Simulation summary

Crystal & Space group & System & experiment & Theory & Remark & Result \\
\hline
trigonal Cs6V3Br14 & P3, trigonal & - & - & r²SCAN+U+rVV10 & - & magnetic polarization J 0.090 T \\
tetragonal Rb2GeF4Br2 & I4/mmm, tetragonal & biaxially strained by +0.75% in the (100) plane & - & r²SCAN+rVV10 & - & E_strained − E_unstrained 0.336 meV/atom; direction-averaged in-plane stress σ_ip (positive for tension) 0.294 GPa \\
orthorhombic YWO4 & Cmmm, orthorhombic & (131) slab, outermost layer O, subsurface YWO2 & - & r²SCAN+U & - & occupied surface-state level above the bulk VBM 0.73 eV; isotropic surface stress f (tensile positive) 1.6 N/m \\
orthorhombic SnSe & Pnma, orthorhombic & (011) slab, outermost layer Se, subsurface Sn, from the bulk band edges & SnSe (orthorhombic (GeS-type, Pnma)): surface electron affinity 4.03 eV ((100) face, photoemission plus optical absorption) & HSE06 hybrid DFT & - & surface electron affinity (EA) 4.0 eV \\
monoclinic Y2Zr2O7 & C2/m, monoclinic & - & - & r2SCAN meta-GGA & - & electron DOS mass m_de 0.52 mₑ; N_c at 300 K 9.3e+18 cm^-3; gap to the next-higher conduction band 0.51 eV; effective hole mass 2.6 mₑ; m_dh* 5.2 mₑ; VB effective density of states at 300 K 3e+20 cm^-3 \\
tetragonal Zr2Ni2AlBi & I-42d, tetragonal & negative charge carriers (e⁻) & - & HSE06 with spin–orbit coupling & - & max. power factor/τ (T = 300 K) 12 ×10¹⁰ W/(m K² s); max. power factor/τ (T = 600 K) 31 ×10¹⁰ W/(m K² s); max. power factor/τ (T = 900 K) 52 ×10¹⁰ W/(m K² s) \\
monoclinic LiAgF4 & C2/c, monoclinic & - & - & r2SCAN meta-GGA & - & m_e* 4.30 mₑ \\
Y2IrO6 & P21/c & at 300 K & - & r2SCAN meta-GGA & - & 50% thermal conductivity accumulation frequency 50 cm⁻¹; 90% thermal conductivity accumulation frequency 151 cm⁻¹ \\
C20H24CuN18O8 & P-1 & - & - & r²SCAN+rVV10 & - & bulk-to-shear modulus ratio 2.85; longitudinal acoustic velocity 4.04 km/s; speed of sound (transverse waves) 1.97 km/s; Debye-averaged speed of sound 2.22 km/s; Debye temp. 311 K; amorphous limit of the lattice thermal conductivity 0.98 W/(m K) \\
hexagonal Li2AgAs & P63/mmc, hexagonal & - & - & PET-OMat-S (machine-learned potential) & - & compression modulus 46 GPa \\
tetragonal YMgAu2 & P4/mmm, tetragonal & - & - & r2SCAN meta-GGA & - & ρλ figure of merit along the worst transport axis 11.4 ×10⁻¹⁶ Ω m² \\
Rb2AgAs3Se6 & P21/c & Ag vacancy & - & DD-RSH-CAM & further charges may be stable & transition level ε(-/0) measured from the VBM 0.82 eV; transition level ε(-/0) measured down from the CBM 1.81 eV \\
cubic Ca2RuH6 & Fm-3m, cubic & in the Sr2RuH6 lattice & - & DFT-LDA & - & theoretical VBM–CBM gap 2.2 eV \\
monoclinic Tm4O4(BO3)Cl & P21/c, monoclinic & fluorine at the oxygen position (F_O), 4e site at (0.08, 0.62, 0.59), most favorable growth conditions for the defect & - & r²SCAN with HSE06 band edges & - & defect formation energy at mid-gap -0.20 eV \\
Al3Pd on amorphous SiO2 & - & - & - & r²SCAN with HSE06 band edges & a learned potential made the glass; doubtful & E_F − E_v at the interface 5.24 eV \\
monoclinic Sr6Bi2AsN & P21/c, monoclinic & - & - & r²SCAN+rVV10 & - & atomic volume 33 A^3/atom \\